First-principles data

tetragonal MoNi₅Zn₄ (space group P4/mmm) was studied in r2SCAN, where its shear elastic modulus equals 83.9 GPa, its Young's modulus equals 219 GPa, its negative ratio of transverse to axial strain equals 0.30, its crystal density equals 9.14 g/cc, its hydrostatic bulk modulus equals 185 GPa and its Ranganathan–Ostoja-Starzewski anisotropy index equals 1.2.
rhombohedral Cu₁₁Zn₄GeSe₁₆ (space group R3m) was studied in r2SCAN, where its shear elastic modulus equals 19 GPa and its Young's modulus equals 52 GPa.
triclinic CaB₄O₆F₂ (space group P-1) was studied in r2SCAN, where its shear elastic modulus equals 27.4 GPa, its Young's modulus equals 69.7 GPa, its negative ratio of transverse to axial strain equals 0.27, its crystal density equals 2.36 g/cc, its hydrostatic bulk modulus equals 41.7 GPa and its Ranganathan–Ostoja-Starzewski anisotropy index equals 8.5.
Within r2SCAN, Ni2InAs (space group Pmmn) is found to have a shear elastic modulus of 44 GPa and a Young's modulus of 118 GPa.
tetragonal Sc₂ZnGa₈ (space group P4/mmm) was studied in r2SCAN, where its shear elastic modulus equals 22.1 GPa, its Young's modulus equals 60.6 GPa, its negative ratio of transverse to axial strain equals 0.37, its crystal density equals 6.21 g/cc, its hydrostatic bulk modulus equals 77.4 GPa and its Ranganathan–Ostoja-Starzewski anisotropy index equals 3.9.
Experiment gives Ti2CN (alloy, Fm-3m) a Young's modulus of 430 GPa (sound velocity). rhombohedral Ti₂CN (space group R-3m) was studied in r2SCAN, where its shear elastic modulus equals 208 GPa and its Young's modulus equals 501 GPa.
In experiments on CaF2 (Fm-3m), the shear modulus is 42.5 GPa (fluorite), the Young's modulus is 103 GPa, the Poisson's ratio is 0.28 (fluorite), the density is 3.2 g/cm³ (fluorite, colorless) and the bulk modulus is 86.3 GPa (fluorite, 298 K, adiabatic). CaF2 (space group Fm-3m) was studied in r2SCAN, where its shear elastic modulus equals 44.3 GPa, its Young's modulus equals 114 GPa, its negative ratio of transverse to axial strain equals 0.29, its crystal density equals 3.22 g/cc, its hydrostatic bulk modulus equals 89.7 GPa and its Ranganathan–Ostoja-Starzewski anisotropy index equals 0.38.
Within r2SCAN, tetragonal Pd₉Cu₂Bi (space group P4/mmm) is found to have a shear elastic modulus of 38.2 GPa, a Young's modulus of 106 GPa, a negative ratio of transverse to axial strain of 0.39, a crystal density of 11.8 g/cc, a hydrostatic bulk modulus of 164 GPa and a Ranganathan–Ostoja-Starzewski anisotropy index of 2.2.
B2 SrCd was studied in r2SCAN, where its shear elastic modulus equals 16.4 GPa, its Young's modulus equals 40.9 GPa, its negative ratio of transverse to axial strain equals 0.25, its crystal density equals 5.03 g/cc, its hydrostatic bulk modulus equals 26.9 GPa and its Ranganathan–Ostoja-Starzewski anisotropy index equals 0.66.
Within r2SCAN, orthorhombic Ga₃BN₄ (space group Pmn2₁) is found to have a shear elastic modulus of 149 GPa and a Young's modulus of 368 GPa.
monoclinic La₄Ni₂Pd₅ (space group P2/m) was studied in r2SCAN, where its shear elastic modulus equals 24.2 GPa, its Young's modulus equals 66.4 GPa, its negative ratio of transverse to axial strain equals 0.37, its crystal density equals 8.46 g/cc, its hydrostatic bulk modulus equals 85.7 GPa and its Ranganathan–Ostoja-Starzewski anisotropy index equals 0.21.
rhombohedral Ti₂VMo₂ (space group R-3m) was studied in r2SCAN, where its shear elastic modulus equals 49 GPa and its Young's modulus equals 134 GPa.
Hf3Mo3As2P (space group P-62m) was studied in r2SCAN, where its shear elastic modulus equals 116 GPa, its Young's modulus equals 291 GPa, its negative ratio of transverse to axial strain equals 0.26, its crystal density equals 11.3 g/cc, its hydrostatic bulk modulus equals 201 GPa and its Ranganathan–Ostoja-Starzewski anisotropy index equals 0.08.
Within r2SCAN, hexagonal KNa₃Hf₂O₆ (space group P6₃/mcm) is found to have a shear elastic modulus of 26 GPa and a Young's modulus of 70 GPa.
Within r2SCAN, monoclinic Ba₂YAs₃ (space group C2/m) is found to have a shear elastic modulus of 10 GPa and a Young's modulus of 28 GPa.
monoclinic Y₃RhGe₃ (space group C2/m) was studied in r2SCAN, where its shear elastic modulus equals 58.4 GPa, its Young's modulus equals 145 GPa, its negative ratio of transverse to axial strain equals 0.24, its crystal density equals 6.57 g/cc, its hydrostatic bulk modulus equals 94.5 GPa and its Ranganathan–Ostoja-Starzewski anisotropy index equals 0.18.
monoclinic Mo₃Al₂Ge₄ (space group C2) was studied in r2SCAN, where its shear elastic modulus equals 127 GPa, its Young's modulus equals 308 GPa, its negative ratio of transverse to axial strain equals 0.21, its crystal density equals 7.81 g/cc, its hydrostatic bulk modulus equals 177 GPa and its Ranganathan–Ostoja-Starzewski anisotropy index equals 0.05.
Within r2SCAN+U, Sr2LuWO6 (space group C2/m) is found to have a shear elastic modulus of 64.5 GPa, a Young's modulus of 170 GPa, a negative ratio of transverse to axial strain of 0.32, a crystal density of 7.65 g/cc, a hydrostatic bulk modulus of 155 GPa and a Ranganathan–Ostoja-Starzewski anisotropy index of 0.80.
In experiments on NbS3 (distorted ZrSe3 type, P-1), the density is 4.143 g/cm³. Within r2SCAN+rVV10, monoclinic NbS₃ (space group P2₁/c) is found to have a shear elastic modulus of 28.1 GPa, a Young's modulus of 70.2 GPa, a negative ratio of transverse to axial strain of 0.25, a crystal density of 4.09 g/cc, a hydrostatic bulk modulus of 39.3 GPa and a Ranganathan–Ostoja-Starzewski anisotropy index of 3.6.
monoclinic Ag₄Al₇ (space group C2/m) was studied in r2SCAN, where its shear elastic modulus equals 42.2 GPa, its Young's modulus equals 111 GPa, its negative ratio of transverse to axial strain equals 0.31, its crystal density equals 5.74 g/cc, its hydrostatic bulk modulus equals 99.8 GPa and its Ranganathan–Ostoja-Starzewski anisotropy index equals 0.13.
Within r2SCAN+U+rVV10, Ba2Ag2O5 (space group Pna21) is found to have a shear elastic modulus of 15 GPa and a Young's modulus of 41 GPa.
orthorhombic Al₂Te₂Se (space group Imm2) was studied in r2SCAN, where its shear elastic modulus equals 17 GPa and its Young's modulus equals 43 GPa.
Within r2SCAN, ZrRh2Pt (space group P4/mmm) is found to have a shear elastic modulus of 129 GPa and a Young's modulus of 327 GPa.
Within r2SCAN, ZnGaON (space group Pmc21) is found to have a shear elastic modulus of 66 GPa and a Young's modulus of 175 GPa.